{"formula": "As1 Na1 O7 P1 Sc1", "sg": "P1, No. 1", "xc": "HSE06+BSE", "EB of the lowest-lying direct exciton [eV]": 1.477, "EX (lowest bright state) [eV]": 5.037, "refractive index n at 589 nm with electron-hole interaction": 1.817}
{"formula": "C7H6BrN3O4S2", "sg": "P1", "xc": "HSE06+BSE", "EB of the lowest-lying direct exciton [eV]": 1.450, "EX (lowest bright state) [eV]": 3.232, "refractive index n at 589 nm with electron-hole interaction": 1.984}
{"formula": "As1 Cs2 F6 Rb1", "sg": "Fm-3m, No. 225", "xc": "HSE06+BSE", "EB of the lowest-lying direct exciton [eV]": 1.429, "EX (lowest bright state) [eV]": 4.418, "refractive index n at 589 nm with electron-hole interaction": 1.665}
{"formula": "ordered Si0.5Ge0.5O2", "sg": "I-4, No. 82", "case": "superlattice period 1 + 1", "xc": "HSE06+BSE", "EB of the lowest-lying direct exciton [eV]": 1.425, "EX (lowest bright state) [eV]": 5.954, "refractive index n at 589 nm with electron-hole interaction": 1.621}
{"formula": "MgO", "sg": "Fm-3m", "xc": "G0W0+BSE", "EB of the lowest-lying direct exciton [eV]": 0.585, "EX (lowest bright state) [eV]": 7.405, "refractive index n at 589 nm with electron-hole interaction": 1.688, "lab value": "exciton binding energy 80 meV, refractive index 1.71 (at about 1-5 um)"}
{"formula": "aluminum arsenate", "sg": "C222_1, No. 20", "case": "(001)-plane biaxial strain: -3%", "xc": "HSE06+BSE", "EB of the lowest-lying direct exciton [eV]": 1.690, "refractive index n at 589 nm with electron-hole interaction": 1.645, "lab value": "unstrained AlAsO4 (trigonal, P3121): refractive index 1.596 (at 589.6 nm)"}
{"formula": "Li7TaO6", "sg": "R3", "xc": "HSE06+BSE", "EB of the lowest-lying direct exciton [eV]": 1.909, "EX (lowest bright state) [eV]": 4.765, "strong optical absorption onset E_onset at 10 μm⁻¹ [eV]": 4.753, "optical reflectivity at a wavelength of 589 nm [%]": 10.39, "refractive index at a wavelength of 589 nm": 1.951}
{"formula": "lithium fluoride", "sg": "Fm-3m, No. 225", "case": "(110)-plane biaxial strain: +0.8%", "xc": "HSE06+BSE", "EB of the lowest-lying direct exciton [eV]": 2.128, "EX (lowest bright state) [eV]": 9.207, "refractive index n at 589 nm with electron-hole interaction": 1.479, "lab value": "unstrained LiF (Fm-3m): exciton binding 1.6 eV (an estimate from experimental data aided by calculation), refractive index 1.3832 (at 1500 nm, 296.75 K)"}
{"formula": "fergusonite lanthanum niobate", "xc": "HSE06+BSE", "remark": "doubtful", "EB of the lowest-lying direct exciton [eV]": 0.759, "EX (lowest bright state) [eV]": 4.909, "refractive index n at 589 nm with electron-hole interaction": 2.199, "lab value": "refractive index 2.105 (at 589 nm, middle principal value)"}
{"formula": "magnesium cyanamide", "sg": "R-3m, No. 166", "case": "+1% [0001] uniaxial strain", "xc": "G0W0+BSE", "EB of the lowest-lying direct exciton [eV]": 1.552, "refractive index n at 589 nm with electron-hole interaction": 1.813}
{"formula": "Cd1 Cr2 O8 Sr1", "sg": "I-4m2, No. 119", "xc": "HSE06+BSE", "EB of the lowest-lying direct exciton [eV]": 2.182, "EX (lowest bright state) [eV]": 2.252}
{"formula": "MgSnP2O8", "sg": "C2/m", "case": "+1% biaxial strain in the (010) plane", "xc": "HSE06+BSE", "EB of the lowest-lying direct exciton [eV]": 0.723, "refractive index n at 589 nm with electron-hole interaction": 1.785}
{"formula": "SrAgAsS4", "sg": "I-4", "case": "on the lattice of BaAgAsS4", "xc": "HSE06+BSE", "EB of the lowest-lying direct exciton [eV]": 0.778, "EX (lowest bright state) [eV]": 2.281}
{"formula": "Cd1 K1 S4 Sn1 Tl1", "sg": "I222, No. 23", "xc": "HSE06+BSE", "EB of the lowest-lying direct exciton [eV]": 0.407, "EX (lowest bright state) [eV]": 3.004, "refractive index n at 589 nm with electron-hole interaction": 2.789}
{"formula": "strontium hexafluoroplumbate", "sg": "P312, No. 149", "xc": "HSE06+BSE", "EB of the lowest-lying direct exciton [eV]": 3.044, "EX (lowest bright state) [eV]": 3.202, "refractive index n at 589 nm with electron-hole interaction": 1.602}
{"formula": "chlorine", "sg": "Cmce, No. 64", "xc": "G0W0+BSE", "EB of the lowest-lying direct exciton [eV]": 3.401, "EX (lowest bright state) [eV]": 5.980, "refractive index n at 589 nm with electron-hole interaction": 1.603}
{"formula": "C1 Se1", "sg": "Pnma, No. 62", "xc": "HSE06+BSE", "EB of the lowest-lying direct exciton [eV]": 2.611, "EX (lowest bright state) [eV]": 3.333}
{"formula": "CH4N2Se", "sg": "P-42_1m, No. 113", "case": "(001)-plane biaxial strain: +2%", "xc": "HSE06+BSE", "EB of the lowest-lying direct exciton [eV]": 2.324, "EX (lowest bright state) [eV]": 3.354}
{"formula": "O4 Sc2 Zn1", "sg": "R3m, No. 160", "case": "at a pressure of 8 GPa", "xc": "HSE06+BSE", "EB of the lowest-lying direct exciton [eV]": 0.408, "EX (lowest bright state) [eV]": 4.501, "refractive index n at 589 nm with electron-hole interaction": 2.099}